Computed values

r²SCAN+U gives Ni$_{2}$AsO$_{6}$ (P312, No. 149) a net moment of 0.33 μB per atom.

r²SCAN with spin-orbit coupling gives Pb$_{2}$GeSe$_{3}$ (P-3m1, No. 164) an inversion energy by r2SCAN (negative if inverted) of -0.01 eV.

r2SCAN meta-GGA predicts that GeF$_{3}$ (R-3, No. 148) has a shear modulus of 16 GPa and a Young's modulus of 39 GPa.

GGA-PBEsol gives a two-dimensional (2D) nanosheet of PtSSe a lattice constant a of 3.612 Å, a lattice constant b of 18.78 Å, a mean distance to the nearest neighbour of 2.414 Å, a height between the outermost atoms of 2.699 Å, a shortest distance from Se to its first shell of neighbours of 2.480 Å and a longest distance from Se to its first shell of neighbours of 2.508 Å.

MACE-MPA-0 (machine-learned potential) gives intermetallic Pt$_{3}$Cu (Pmmm, No. 47) (+1.2% uniaxial strain along [001]) a volume of 14.9 Å³ per atom.

GGA-PBEsol predicts that CsCl-type CdSr (+2.25% shear strain between [001] and [110]) has a mean distance to the nearest neighbour of 3.410 Å, a shortest distance from Cd to its first shell of neighbours of 3.410 Å and a longest distance from Cd to its first shell of neighbours of 3.483 Å.

r2SCAN meta-GGA predicts that intermetallic CaAuGa (Pnma, No. 62) has a density of 8.01 g/cm³, a cohesive energy of 3.55 eV/atom and a states at Fermi level of 0.41 per eV per atom.

r²SCAN+rVV10 with independent particles and HSE06's gap, at long wavelengths gives YInP2 (P3m1) (gap: HSE06, wavelength: 589, thickness: 500) a long-wave refractive index by independent particles of 3.37 and a long-wave birefringence by independent particles of 0.023.

r2SCAN meta-GGA gives double perovskite OsBa$_{2}$LiO$_{6}$ an energy of formation of -2.26 eV per atom.

AM05 predicts that YB6 (Pm-3m) (at 7.5 GPa) has a density of states within about 0.2 eV of the Fermi level of 0.117 states/eV per atom.

VASP (PBE+U) gives Ca in 800 nm of Ga21In15N36, doped to 4e16 cm⁻³ a level above the valence edge of 0.4558 eV and a log10 of the dark current of -25.6 A/cm².

the Bethe-Salpeter equation (on r²SCAN's bands) predicts that LiYSnBr$_{6}$ (lithium yttrium tin bromide) (P312, No. 149) has a binding energy of the lowest singlet exciton by the Bethe-Salpeter equation of 0.539 eV, a height of the first bright exciton above the lowest singlet of 0.000 meV, a total oscillator strength of the first bright exciton of 1.78 per nm³ and a height of the lowest singlet exciton above the lowest triplet of 811.7 meV.

When Zr3Si2 (P4/mbm) is measured, the formation enthalpy is -92 kcal/mol (tetragonal). r2SCAN meta-GGA predicts that Zr$_{3}$Si$_{2}$ (zirconium silicide) (P4/mbm, No. 127) (remark: doubtful: it includes the strain energy of another functional's geometry) has an energy of formation of -0.93 eV per atom.

As measured, NaAlO2 (β, Pna21) has a density of 2.693 g/cm³. r2SCAN meta-GGA predicts that sodium metaaluminate (I-42d, No. 122) has a density of 2.79 g/cm³.

In the lab, CaS (Fm-3m) at ambient pressure shows a bulk modulus of 56.7 GPa (298 K, isothermal). PET-OMAD-S (machine-learned potential) gives rock-salt CaS (Fm-3m) (at 2 GPa) a bulk modulus of 64 GPa.

Measurements on RbSb (P212121) find a band gap of 0.88 eV. HSE06 hybrid DFT predicts that RbSb (rubidium antimonide) (P2$_{1}$/c, No. 14) has a calculated least direct gap of 1.23 eV.

r²SCAN+rVV10 with independent particles and HSE06's gap predicts that Rb$_{2}$Pt$_{3}$S$_{4}$ (rubidium platinum sulfide) (Fmmm, No. 69) has an electronic permittivity by independent particles of 6.27, a spread of the onset of absorption between polarisations of 0.45 eV, a limiting solar efficiency of a film 500 nm thick of 10.0 % and an absorption coefficient at 589 nm of 0.00 per μm.

DFT-LDA predicts that Al$_{2}$GaPSb$_{2}$ (P3m1, No. 156) (on the lattice of GaAl2PAs2) has a calculated band gap of 0.00 eV.

As measured, BN (F-43m) has a volume of 5.91 Å³/atom (diffraction). r²SCAN+rVV10 predicts that c-boron nitride has a volume of 5.9 Å³ per atom.

PET-MAD, harmonic, on a structure that the potential relaxed and DFT didn't gives Th2RuN3 (Immm) (element: N) a root-mean-square displacement of N along one axis at 298 K by a learned potential of 0.077 Å.

Stillinger-Weber (force field) gives Hg4SeTe3 (P-4m2) a lowest optical phonon at the zone centre (negative if imaginary) of 36.52 cm⁻¹.

r2SCAN meta-GGA gives Ba$_{2}$MgB$_{2}$O$_{6}$ (R-3m, No. 166) a density of 5.05 g/cm³, an energy above competing phases of -41 meV/atom and a cohesive energy of 6.22 eV/atom.

In the lab, unstrained BP (zincblende, F-43m) shows an electron mass of 0.67 m_e (300 K). r2SCAN meta-GGA gives zinc-blende BP (F-43m) (+1.5% biaxial strain in the (110) plane, other dimensions held) a mean electron mass of 0.30 electron masses.

r2SCAN meta-GGA gives Sr$_{2}$CuMnO$_{5}$ (strontium copper manganese oxide) (P4$_{2}$/mmc, No. 131) a density of 5.66 g/cm³, a cohesive energy of 5.06 eV/atom and a states at Fermi level of 0.047 per eV per atom.